Simulation summary

vdW-DF2 predicts that monazite-(Nd) (NdPO4) has an isotropic modulus of rigidity of 54.7 GPa, an E_iso of 141 GPa, a Poisson coefficient ν in the isotropic approximation of 0.289, an elastic constant C11 of 233 GPa, an elastic constant C12 of 64.3 GPa and an elastic constant C13 of 67.5 GPa. Experiment gives it a shear modulus of 61 GPa (monazite) and a Young's modulus of 164 GPa (polycrystal).

r²SCAN+D3 gives cubic AuGa2 (Fm-3m) an isotropic modulus of rigidity of 19.2 GPa, an E_iso of 54.1 GPa, a Poisson coefficient ν in the isotropic approximation of 0.406, an elastic constant C11 of 114 GPa, an elastic constant C12 of 87.2 GPa and an elastic constant C13 of 87.2 GPa.

r²SCANh predicts that orthorhombic CrOCl (Pmmn) has an isotropic modulus of rigidity of 26.9 GPa, an E_iso of 65.1 GPa, a Poisson coefficient ν in the isotropic approximation of 0.210, an elastic constant C11 of 189 GPa, an elastic constant C12 of 32.0 GPa and an elastic constant C13 of 6.4 GPa.

r²SCAN+D3 predicts that monoclinic Ni3Sn4 (C2/m) has an isotropic modulus of rigidity of 58.3 GPa, an E_iso of 150 GPa, a Poisson coefficient ν in the isotropic approximation of 0.288, an elastic constant C11 of 211 GPa, an elastic constant C12 of 75.2 GPa and an elastic constant C13 of 73.5 GPa. As measured, it has a shear modulus of 45 GPa, a Young's modulus of 135.3 GPa (nanoindentation) and a Poisson's ratio of 0.33 (static compression test).

rVV10 gives L12 ZrRh3 (Pm-3m) an isotropic modulus of rigidity of 108 GPa, an E_iso of 275 GPa, a Poisson coefficient ν in the isotropic approximation of 0.276, an elastic constant C11 of 304 GPa, an elastic constant C12 of 154 GPa and an elastic constant C13 of 154 GPa.

RPBE predicts that α-SnSe has an isotropic modulus of rigidity of 7.45 GPa, an E_iso of 17.5 GPa, a Poisson coefficient ν in the isotropic approximation of 0.173, an elastic constant C11 of 7.4 GPa, an elastic constant C12 of -0.4 GPa and an elastic constant C13 of 2.4 GPa. Experimentally, it has a shear modulus of 16 GPa (α), a Young's modulus of 39 GPa (α) and a Poisson's ratio of 0.37 (ultrasonic pulse echo).

AM05 predicts that delafossite CoPdO2 has an isotropic modulus of rigidity of 91.0 GPa, an E_iso of 241 GPa, a Poisson coefficient ν in the isotropic approximation of 0.324, an elastic constant C11 of 334 GPa, an elastic constant C12 of 134 GPa and an elastic constant C13 of 153 GPa.

B3LYP predicts that cubic Be2C (Fm-3m) has an isotropic modulus of rigidity of 238 GPa, an E_iso of 517 GPa, a Poisson coefficient ν in the isotropic approximation of 0.0857, an elastic constant C11 of 607 GPa, an elastic constant C12 of 8.3 GPa and an elastic constant C13 of 8.3 GPa. Measurements on it find a Young's modulus of 343.23 GPa and a Poisson's ratio of 0.1.

revPBE+D3 predicts that spodumene (LiAlSi2O6) has an isotropic modulus of rigidity of 81.0 GPa, an E_iso of 204 GPa, a Poisson coefficient ν in the isotropic approximation of 0.256, an elastic constant C11 of 221 GPa, an elastic constant C12 of 89.8 GPa and an elastic constant C13 of 101 GPa. In experiments on it, the shear modulus is 72 GPa (spodumene, single crystal, 298 K, isotropic aggregate value) and the Poisson's ratio is 0.26 (spodumene, isotropic Voigt-Reuss-Hill average from single-crystal elastic constants). In experiments on LiAlSi2O6 (keatite type, P41212), the Young's modulus is 118 GPa (ceramic).

MS2 predicts that skutterudite CoSb3 has an isotropic modulus of rigidity of 64.6 GPa, an E_iso of 157 GPa, a Poisson coefficient ν in the isotropic approximation of 0.219, an elastic constant C11 of 203 GPa, an elastic constant C12 of 38.1 GPa and an elastic constant C13 of 38.1 GPa. Measurements on it find a shear modulus of 57 GPa (skutterudite, 298 K, 95% dense), a Young's modulus of 148 GPa (skutterudite, 298 K, 99% dense) and a Poisson's ratio of 0.23 (skutterudite, 298 K, 99% dense).

r²SCANh predicts that uvarovite (Ca3Cr2Si3O12) has an isotropic modulus of rigidity of 98.7 GPa, an E_iso of 247 GPa, a Poisson coefficient ν in the isotropic approximation of 0.251, an elastic constant C11 of 320 GPa, an elastic constant C12 of 88.6 GPa and an elastic constant C13 of 88.6 GPa. When it is measured, the shear modulus is 92 GPa (uvarovite, garnet, single crystal, 298 K), the C11 is 304 GPa (uvarovite, garnet, single crystal, 298 K) and the C12 is 91 GPa (uvarovite, garnet, single crystal, 298 K).

rVV10 predicts that galena (PbS) has an isotropic modulus of rigidity of 30.5 GPa, an E_iso of 77.4 GPa, a Poisson coefficient ν in the isotropic approximation of 0.269, an elastic constant C11 of 133 GPa, an elastic constant C12 of 17.1 GPa and an elastic constant C13 of 17.1 GPa. When PbS (Fm-3m) is measured, the shear modulus is 31.9 GPa (galena, 298 K, isotropic average), the Young's modulus is 70.4 GPa (ultrasonic pulse echo), the Poisson's ratio is 0.27 (295 K, Voigt-Reuss-Hill average of measured elastic constants), the C11 is 126.1 GPa (rock salt, 300 K) and the C12 is 28.9 GPa (galena, 298 K).

PBE0 predicts that monoclinic V6O13 (C2/m) has an isotropic modulus of rigidity of 74.5 GPa, an E_iso of 196 GPa, a Poisson coefficient ν in the isotropic approximation of 0.313, an elastic constant C11 of 307 GPa, an elastic constant C12 of 141 GPa and an elastic constant C13 of 92.4 GPa.

BEEF-vdW predicts that rock salt VN (Fm-3m) has an isotropic modulus of rigidity of 145 GPa, an E_iso of 369 GPa, a Poisson coefficient ν in the isotropic approximation of 0.273, an elastic constant C11 of 527 GPa, an elastic constant C12 of 142 GPa and an elastic constant C13 of 142 GPa. As measured, it has a shear modulus of 142 GPa (NaCl type) and a Young's modulus of 380 GPa (cubic, 298 K). As measured, VN (Fm-3m) has a Poisson's ratio of 0.256 (film, VRH average of measured elastic constants) and a C11 of 533 GPa (film, line-focus acoustic microscopy). As measured, VN (cubic, Fm-3m) has a C12 of 121 GPa (epitaxial single-crystal film on MgO(001), 1.2 um thick, SAW velocity directional variation).

revPBE predicts that cubic NdB6 (Pm-3m) has an isotropic modulus of rigidity of 105 GPa, an E_iso of 261 GPa, a Poisson coefficient ν in the isotropic approximation of 0.243, an elastic constant C11 of 448 GPa, an elastic constant C12 of 29.9 GPa and an elastic constant C13 of 29.9 GPa. In the lab, it shows a C11 of 469 GPa (single crystal, 200 K, ultrasonic) and a C12 of 73 GPa (single crystal, 200 K, ultrasonic).

revPBE gives α-Mn3O4 an isotropic modulus of rigidity of 40.9 GPa, an E_iso of 108 GPa, a Poisson coefficient ν in the isotropic approximation of 0.325, an elastic constant C11 of 229 GPa, an elastic constant C12 of 74.4 GPa and an elastic constant C13 of 73.1 GPa.